Formula, Symmetry, Case, Theory, Remark, Result, expt.
La2YInO, #123, -, r2SCAN+rVV10, -, absorption cross section per unit volume of a small sphere in water from 400 to 700 nm 21 μm²/μm³; absorption cross section per unit volume of a small sphere in water from 700 to 1350 nm 4.7 μm²/μm³, -
CsGaSe2, #5, -, PET-OMAD-S (machine-learned potential), -, cell volume per atom 37.1 Å³ per atom, -
MgRh2Al3, #63, -, r²SCAN, -, ε_1 at 633 nm -4.5; ε″(633 nm) 6.5, -
TlBi2SbTe2I6 (110) surface, #5, -, r2SCAN+rVV10, -, γ_surf 0.20 J/m², -
Hf4VIn3, #123, -, r2SCAN + SOC, -, magnetocrystalline anisotropy constant 1.95 MJ/m³; magneto-crystalline anisotropy energy E_MCA 2.0 meV per magnetic atom, -
Th4Cm3O14, #12, -, r2SCAN shifted to the HSE06 gap, -, "refractive index n along [100] at λ = 589 nm 2.42; refractive index along c* at a wavelength of 589 nm 2.48; n (E ∥ b, λ = 589 nm) 2.57", -
FrCsRhF5, #47, -, GGA-PBEsol, "doubtful: differences from other cells or methods may come from unequal k-meshes, smearings or other settings", highest Gamma-point phonon wavenumber of the calculated cell 502.6 1/cm, -
NaGa2(N3)N2, Cmc21, -, HSE06, -, theoretical bandgap energy 3.23 eV, -
Cr2As, #225, -, LDA, not the ground state; doubtful: it includes the strain energy of another functional's geometry, ΔE_f 0.42 eV per atom, -
TaIrCo4, #216, biaxially strained by +1.5% in the (001) plane, MVS, -, electronic DOS in a window of about ±0.2 eV centered on the Fermi energy 1.023 states/eV per atom; spin polarization ratio near the Fermi energy -65.00 %; max. atomic spin moment m_s 1.853 μ_B, -
BaSO4, P21/c, -, r²SCAN, -, electron m* (∥ b) 0.47 m0; effective mass m_n* for electrons 16° away from the a axis 0.52 m0; electron effective mass m_e* at 16° from the (001) normal 0.53 m0, -
La2Pd2PBiO2, P4mm, -, HSE06, -, ΔE_f -1.95 eV per atom, -
ordered CaHf0.5Zr0.5O3, #14, -, HSE06, -, ΔE_f -3.44 eV per atom, -
CaGe, #63, -, the RPA on formation and cohesion (on r2SCAN's orbitals), -, RPA energy of formation ΔE_f -0.65 eV per atom; cohesive energy E_coh from ACFDT-RPA 3.36 eV per atom, -
Rb2CaMgSb2, Ima2, -, N12, doubtful: it includes the strain energy of another functional's geometry, ΔE_f -0.51 eV per atom, -
CsCuC2, #123, -, GGA-PBEsol, without LO-TO splitting, highest phonon wavenumber at q = 0 (without LO–TO splitting) 1953 1/cm, "CsCuC2 (P42/mmc): highest zone-centre phonon 1945 cm⁻¹ (powder, Raman)"
C16H14N4O5, #2, -, r2SCAN+rVV10, -, effective hole mass parallel to a 1.6 m0; m_h* (9° from b*) 8.7 m0, -
Eu3CmV4O16, C222, -, r2SCAN shifted to the HSE06 gap, -, "E_onset (direct absorption, α = 1/μm) 3.08 eV; theoretical optical absorption onset relative to E_g 0.01 eV; E_onset (direct absorption, α = 10/μm) 3.14 eV; optical absorption coefficient for vertical transitions at a wavelength of 589 nm 0.00 per μm; ideal solar cell efficiency for a 0.5 μm thick absorber with direct absorption only 3.5 %", -
MnFe6Al3, P21/m, -, r²SCAN, -, DOS(E_F) 0.49 per eV per atom, -
Cs4AuCuAs2, #12, uniaxial strain ∥ [100]: -0.75%, r²SCAN, -, longest As–neighbour distance in the first coordination sphere 2.504 Å; ⟨ε_⊥⟩ 0.330 %, -
Rb2S, #62, -, r2SCAN+rVV10, -, electron effective mass 0.32 m0, -
ZnTe, F-43m, "Ga migration by the interstitial mechanism, zinc-blende, charge +1", HSE06, -, 3D migration energy barrier E_m 1.24 eV, -
Pd4Pt, #87, -, HSE06, -, theoretical bandgap energy 0.00 eV, -
ordered Sn0.75Ge0.25O2, #71, substitutional Al on the Ge site (AlGe), DD-RSH-CAM, further charges may be stable, (0/−1) defect level above the top of the valence band 1.82 eV; (0/−1) defect level below the bottom of the conduction band 2.38 eV, -